Compound & Symmetry & Case & Theory & Remark & Result & expt. \\
\hline
AuK$_{3}$Se$_{2}$ & R$\bar{3}$c & - & r2SCAN+rVV10 & - & shear modulus G 8 GPa; Young's modulus E 22 GPa & - \\
IrBiSr$_{2}$O$_{6}$ & R$\bar{3}$ & - & DFT (r2SCAN) & - & net magnetic moment μ 0.00 μB/atom & - \\
Mo$_{2}$NpO$_{6}$ & P4$_{2}$/mnm & - & r2SCAN+U & - & m(Np) 2.30 μB; m(Mo) 1.41 μB & - \\
ScY$_{3}$O$_{6}$ & R$\bar{3}$ & electrons in the conduction band & HSE06 + SOC & - & (S²σ/τ)_max at T = 300 K 4.3 ×10¹⁰ W/(m K² s); (S²σ/τ)_max at T = 600 K 12 ×10¹⁰ W/(m K² s); (S²σ/τ)_max at T = 900 K 21 ×10¹⁰ W/(m K² s) & - \\
YGeF$_{7}$ & P2$_{1}$/c & - & hybrid DFT (HSE06) & - & calculated bandgap 8.71 eV & - \\
KZnSb & F-43m & - & r2SCAN+D3(BJ) & - & volume per atom 27.0 Å³/atom & KZnSb (P63/mmc): volume = 31.24 Å³/atom (diffraction) \\
PtPdSb & Pnma & - & DFT (r2SCAN) & - & electric field gradient V$_{zz}$ at Pd 3.31 ×10²¹ V/m²; electric field gradient asymmetry η at the palladium nucleus 0.52; magnitude of the Pd quadrupole coupling constant 52.8 MHz; highest ν$_{NQR}$(Pd) 15.1 MHz; electric field gradient V$_{zz}$ at Sb 17.5 ×10²¹ V/m²; electric field gradient asymmetry η at the antimony nucleus 0.19 & - \\
C$_{8}$H$_{4}$F$_{4}$N$_{2}$O$_{4}$ & C2/c & - & hybrid DFT (HSE06) & - & calculated bandgap 3.94 eV & - \\
Zn$_{2}$Pt$_{2}$MgSr & P$\bar{3}$m1 & - & DFT (r2SCAN) & - & hyperbolic window width 0.00 eV; mean imaginary part of the interband dielectric function from 800 to 2500 nm 36 & - \\
Ti$_{4}$Ba$_{2}$O$_{9}$F$_{2}$ & C2/m & O vacancy, site 2a at 0 0 0, in the growth that favours it most & r2SCAN with HSE06 band edges & further charges may be stable & defect formation energy of the +2 charge state for E$_{F}$ at the valence band edge -5.47 eV & - \\
RuTiO$_{4}$ & Cmmm & - & DFT (r2SCAN) & - & electric field gradient V$_{zz}$ at Ti 3.28 ×10²¹ V/m²; electric field gradient asymmetry η at the titanium nucleus 0.39; magnitude of the Ti quadrupole coupling constant 19.6 MHz; highest ν$_{NQR}$(Ti) 4.14 MHz; electric field gradient V$_{zz}$ at Ru 20.2 ×10²¹ V/m²; electric field gradient asymmetry η at the ruthenium nucleus 0.06 & - \\
SiGeS$_{4}$ & P2$_{1}$ & - & rVV10 & - & E$_{form}$ -0.58 eV atom⁻¹ & - \\
Ta2ZnAl & Amm2 & - & DFT (r2SCAN) & - & bare plasma frequency ω$_{pl}$ 3.88 eV; root-mean-square Fermi velocity 4.39 ×10⁵ m/s; ρ·λ 16.3 ×10⁻¹⁶ Ω m²; minimum unscreened plasma frequency 2.42 eV; maximum plasma frequency 5.05 eV; resistivity scaling figure of merit ρλ for the best axis 10.4 ×10⁻¹⁶ Ω m² & - \\
Rh$_{3}$W & P6$_{3}$/mmc & - & DFT (PBEsol) & - & volume per atom 13.9 Å³/atom & volume = 14.00 Å³/atom (diffraction) \\
CaGeSe2 & Pm & - & r2SCAN+rVV10 & - & B$_{0}$ 43 GPa & - \\
Bi$_{2}$SrB$_{4}$O$_{10}$ & P$\bar{1}$ & - & DFT (r2SCAN) & - & nearest-neighbour bond length d(B–O) 1.34 Å; nearest-neighbour bond length d(Bi–O) 2.11 Å; nearest-neighbour bond length d(Sr–O) 2.53 Å & - \\
AlWV$_{2}$ & P4/mmm & - & DFT (r2SCAN) & - & resistivity–mean free path product along the worst axis 14.6 ×10⁻¹⁶ Ω m² & - \\
F-43m GaAs(100) on I4/mmm Ba2HfS4(001) & - & - & r2SCAN+rVV10 with HSE06 band edges & - & valence band offset (GaAs relative to Ba$_{2}$HfS$_{4}$) 2.06 eV; conduction band offset (GaAs relative to Ba$_{2}$HfS$_{4}$) 1.74 eV & - \\
chalcopyrite AlLiTe$_{2}$ & - & Te on the Al site, in the growth that favours it most & r2SCAN+rVV10 with HSE06 band edges & - & defect formation energy with E$_{F}$ halfway between the VBM and CBM 1.58 eV & - \\
In$_{2}$Se$_{5}$ & Cc & - & r2SCAN and r2SCAN+rVV10 & signs depend on the cell's orientation & r$_{11}$^ion 3.91 pm/V; r$_{31}$^ion -1.95 pm/V; r$_{53}$^ion -0.62 pm/V; r$_{23}$^ion 0.97 pm/V; r$_{21}$^ion -0.57 pm/V; r$_{62}$^ion 0.66 pm/V & - \\
Ca$_{2}$P$_{2}$Se$_{6}$ & P2$_{1}$/c & - & derived from AMSET without the carriers' screening of phonons (r2SCAN's bands fitted to HSE06's, with spin-orbit coupling), and from the phonons' Boltzmann equation (r2SCAN) & - & ZT_max (n-type, T = 600 K, κ$_{ph}$ scaled from 300 K) 0.4522 & - \\
Ga$_{4}$AsSb$_{3}$ & Pmm2 & - & DFT (PBEsol) & - & E$_{form}$ -0.15 eV atom⁻¹ & - \\
HgCuLi$_{2}$F$_{8}$ & C2/m & - & DFT (r2SCAN) & - & m$_{e}$* 10.00 m0 & - \\
InPd$_{3}$Ba$_{3}$ & Cmcm & - & DFT (r2SCAN) & - & mean Bader charge on barium atoms 1.13 e; mean Bader charge on palladium atoms -1.06 e; mean Bader charge on indium atoms -0.19 e & - \\